- LiMgGaTeO6 (R3): HSE06 net magnetic moment μ 0.0 μB/atom
- Li2AuGa intermetallic (F-43m): optB88-vdW atomic volume 15 A^3/atom; vs experiment: volume = 14.81 Å³/atom (diffraction)
- SnP4F2 (Pm): HSE06 calculated band gap 1.2 eV
- copper(II) chloride (P4_2/mnm): r2SCAN+rVV10 spin-spiral energy gain over the lowest collinear state 3.3 meV per magnetic atom, spin-spiral rotation angle per unit length 197 ° per nm, real-space periodicity of the spiral magnetic order 18 Å, spin-spiral turn angle between the closest neighbors that turn, measured from collinear alignment 65 degrees
- lanthanum ruthenium copper hydride (La2RuCuH2) (R3m): r²SCAN mass density 6.66 g cm⁻³, decomposition energy ΔEd (compound minus competing phases) 118 meV per atom, atomization energy per atom 4.13 eV/atom, N(EF) 0.34 per eV per atom
- HfGe3O8 (Immm): PBEsol formation energy per atom -2.2 eV/atom
- rubidium mercury fluoride (Rb2HgF4) (P4/mmm): r²SCAN formation energy per atom -2.4 eV/atom
- In3PAsSb (P3m1), substitutional Pb impurity at the In site (next to 1 As and 3 Sb), 1 of 12 replaced: PBEsol a-axis length 4.385 Å, c-axis lattice parameter 10.74 Å, average distance from the dopant site to its 4 nearest neighbors 2.836 Å, atomic volume change ΔΩ/Ω0 1.629 %